DFT results

compound, space group, theory, band gap by PBE0 [eV], experiment
zinc tetracyanonickelate, P42/mcm, PBE0, 6.06, -
Cl1 H1 O3 Si2, R3, PBE0, 8.59, -
C4 N4 Pd1 Zn1, P42/mcm, PBE0, 6.66, -
trigonal yttrium oxysulfide, -, PBE0, 4.87, band gap 4.8 eV